Simulation summary

## monoclinic Ga2 O4 Sr1 (No. 14), interstitial strontium (Sr_i), in the growth that favours it most
r2SCAN with HSE06 band edges results
remark: further charges may be stable
E_form (EF at midgap): -1.20 eV

## ScPtCuAl (F-43m)
r2SCAN results
Re(ε) at 633 nm: -8.7
imaginary permittivity ε″ at 633 nm: 10

## orthorhombic Bi4 Sb1 Y5 (No. 71), neutral interstitial hydrogen (H_i), 30-atom cell, from the pure elements
r2SCAN results
formation enthalpy: 1.04 eV

## trigonal Br9 Ca1 Cs3 Ge2 (No. 164)
r2SCAN+rVV10 results
calcium electric field gradient (Vzz): -0.041 ×10²¹ V/m²
electric field gradient asymmetry η at the calcium nucleus: 0.00
unsigned quadrupole coupling constant (QCC) of Ca: 0.040 MHz
maximum calcium nuclear quadrupole resonance (NQR) frequency: 0.009 MHz
germanium electric field gradient (Vzz): 0.145 ×10²¹ V/m²
electric field gradient asymmetry η at the germanium nucleus: 0.00

## Be(OH)2 (P212121), at 300 K
r2SCAN results
phonon thermal conductivity in the a direction inside one 100 nm grain: 8.6 W/m-K
b-axis lattice thermal conductivity of a single 100 nm grain: 9.4 W/m-K
phonon thermal conductivity in the c direction inside one 100 nm grain: 7.2 W/m-K

## monoclinic ordered Bi2Se2.5S0.5 (No. 12)
HSE06 with spin–orbit coupling results
undoped Seebeck coefficient at 300 K: -78 μV/K
undoped Seebeck coefficient at 600 K: -97 μV/K
undoped Seebeck coefficient at 900 K: -106 μV/K

## MnPSe4 (C2/m), sheet, 1 layer
HSE06 results
workfunction: 5.37 eV

## monoclinic Be1 N1 O2 P1 (No. 8), temperature: 300
Boltzmann equation in r2SCAN results
directionally averaged lattice thermal conductivity κL at 300 K from the r2SCAN phonon BTE: 88.87 W/m-K
minimum over directions of the r2SCAN lattice thermal conductivity (LTC) at 300 K: 45.9 W/m-K
lattice thermal conductivity anisotropy ratio κ_max/κ_min at 300 K (BTE, r2SCAN): 3.19
mean relative spectral width of the phonon modes at 300 K from Boltzmann transport theory at the r²SCAN level: 0.40 %
off-diagonal fraction κOD/κL at 300 K (BTE, r2SCAN): 0.00 %

## orthorhombic I2 O1 Os1 (No. 71)
LDA results
atomic volume: 23.1 Å3/atom

## monoclinic Cu2 O14 Sr9 Zn4 (No. 12), strontium-on-zinc antisite defect (Sr_Zn), site 4i at 0.4 0 0.46
HSE06 results
(+1/0) donor level above the valence band: 0.49 eV
(+1/0) donor level below the conduction band: 3.14 eV

## orthorhombic Ga9 Mo2 Ti1 (No. 69)
PBEsol results
lowest optical phonon frequency at Γ (imaginary shown as negative): 39.25 cm⁻¹

## cubic Fe1 Mo1 Nb1 Ta1 (No. 216)
r2SCAN with spin–orbit coupling results
molybdenum orbital moment m_orb for S ∥ c: 0.000 Bohr magnetons
iron orbital moment m_orb for S ∥ c: 0.050 Bohr magnetons
molybdenum orbital moment m_orb for S ∥ a: -0.007 Bohr magnetons
iron orbital moment m_orb for S ∥ a: 0.050 Bohr magnetons

## monoclinic Al1 Ga6 Pd1 (No. 12)
r2SCAN results
Pd 4d partial density of states at the Fermi level per eV per Pd atom: 0.22
Ga 4s partial density of states at the Fermi level per eV per Ga atom: 0.081
Ga 4p partial density of states at the Fermi level per eV per Ga atom: 0.24
Al 3p partial density of states at the Fermi level per eV per Al atom: 0.15

## NbAs(103) (I41md) grown on Sb(0001) (R-3m)
r2SCAN+rVV10 results
work of separation: 0.72 J m-2
minimum atom–atom distance between film and substrate: 2.77 Å
contact potential difference: 0.66 eV

## BaNb2O6 (Pbcn)
B3PW91 results
computed Eg^dir: 5.402 eV
expt.: BaNb2O6 (C2221): band gap = 3.84 eV (powder, diffuse reflectance)

## Cu2FeIrO4 (P-3m1)
r2SCAN+U results
atomic volume: 11.9 Å3/atom